Computed values

PaHf2Se6 (C2/m) was studied in r2SCAN+rVV10, where its cell volume per atom equals 27.2 A^3/atom.
Within DFT-r2SCAN, cubic Ir4 La3 Sn4 (#217) is found to have a solar absorptance at zero transmittance of 48 %, a T_lum (film thickness 10 nm) of 21 % and a mean interband ε″ (800–2500 nm) of 21.
PaCm2O6 (Immm) was studied in DFT-r2SCAN, where its Pa–O nearest-neighbor distance equals 2.27 Å and its minimum Cm–O interatomic distance equals 2.38 Å.
rhombohedral Ta3 W5 (#155) was studied in RPA@r2SCAN, where its ΔH_mix from the Pm3̄n end members W and Ta equals -23.31 meV per atom.
orthorhombic Al3 In1 N4 (#38) was studied in DFT-r2SCAN, where its mass per unit volume equals 4.493 g/cm3, its mean nearest-neighbour distance equals 1.918 Å, its lattice parameter along the a axis equals 3.193 Å, its lattice parameter b equals 6.421 Å, its length of lattice vector c equals 9.078 Å and its average N-site bond length (4 nearest neighbors) equals 1.965 Å.
tetragonal Ca1 Cu2 S4 Si1 (#121) (with the lattice vectors of SrCu₂SiS₄) was studied in HISS, where its calculated direct band gap equals 3.125 eV.
rhombohedral Al1 Cr2 V2 (#166) was studied in DFT-r2SCAN, where its closest Cr–Cr contact distance equals 2.40 Å, its V–Cr nearest-neighbor distance equals 2.53 Å and its Cr–Al nearest-neighbor distance equals 2.63 Å.
Within DFT-PBEsol, rhombohedral C1 Ga1 V2 (#160) is found to have a C13 of 118.1 GPa, a C33 of 344.3 GPa, a C44 of 147.5 GPa, a ν (Hill average) of 0.211, an isotropic aggregate VP of 7.530 km/s and a transverse elastic wave velocity in the polycrystal of 4.555 km/s.
Within DFT-r2SCAN, monoclinic Cu1 Pt4 W1 (#12) is found to have a plasma energy of 5.94 eV, a root mean square (RMS) electron velocity on the Fermi surface of 6.19 ×10⁵ m/s, a ρ0λ product of 9.12 ×10⁻¹⁶ Ω m², a lowest plasma frequency ωp of 4.02 eV, an ωp,max of 7.98 eV and a ρλ along the most favorable axis of 5.25 ×10⁻¹⁶ Ω m².
Within DFT-r2SCAN, Mg5In3 (Cmmm) is found to have a rigidity modulus of 19.2 GPa, a Young's modulus of 50.5 GPa, a Poisson's ratio of 0.32, a mass per unit volume of 4.30 g/cm3, a modulus of hydrostatic compression of 45.8 GPa and a universal anisotropy index A^U of 0.19.
rhombohedral Bi1 O3 Sr1 (#148) was studied in DFT-r2SCAN, where its energy above the convex hull equals 23 meV per atom, its cohesive energy (E_coh) equals 4.49 eV per atom, its mass per unit volume equals 7.30 g/cm3 and its spin-orbit-corrected formation energy per atom equals -1.875 eV per atom.
Within PBE+U, rutile-type NiF₂ is found to have an isotropic modulus of rigidity of 41.5 GPa, an isotropic Young's modulus of 110 GPa, a Poisson coefficient ν in the isotropic approximation of 0.323, a C11 of 126 GPa, a C12 of 91.4 GPa and a C13 of 77.7 GPa. Measurements on it find a shear modulus of 45.9 GPa, a Poisson's ratio of 0.331 (rutile, 300 K, Hill average from single-crystal elastic constants, ultrasonic pulse), a C11 of 145 GPa (300 K, ultrasonic pulse superposition), a C12 of 110.4 GPa (300 K, ultrasonic pulse superposition) and a C13 of 90.9 GPa (300 K, ultrasonic pulse superposition).
tetragonal Cu2 Fe1 Ni1 (#99) was studied in DFT-r2SCAN, where its cell volume per atom equals 11.3 A^3/atom.
Ca2Ti3O8 (C2/m) was studied in DFT-r2SCAN, where its energy above the convex hull equals 9 meV per atom, its cohesive energy (E_coh) equals 6.56 eV per atom and its mass per unit volume equals 3.66 g/cm3.
glassy hafnium lutetium lanthanum silicon oxide (Hf₀.₅Lu₀.₃La₀.₁₂Si₀.₀₈O₁.₇₉) was studied in r2SCAN+rVV10 (remark: a learned potential made the glass), where its mass density ρm equals 8.496 g/cm3, its Young's modulus equals 132.623 GPa, its mean number of nearest neighbours around a cation equals 6.219, its average bond length d_avg equals 2.182 Å and its formation energy per atom equals -3.718 eV per atom.
rhombohedral Mg1 Ru4 Ti3 (#166) (+2% (0001) biaxial strain) was studied in DFT-HSE06, where its mean density of states in a window of roughly ±0.2 eV centred on EF equals 0.367 states/eV per atom, its energy relative to the unstrained structure equals 11.42 meV per atom and its direction-averaged in-plane stress σip (positive for tension) equals 6.556 GPa.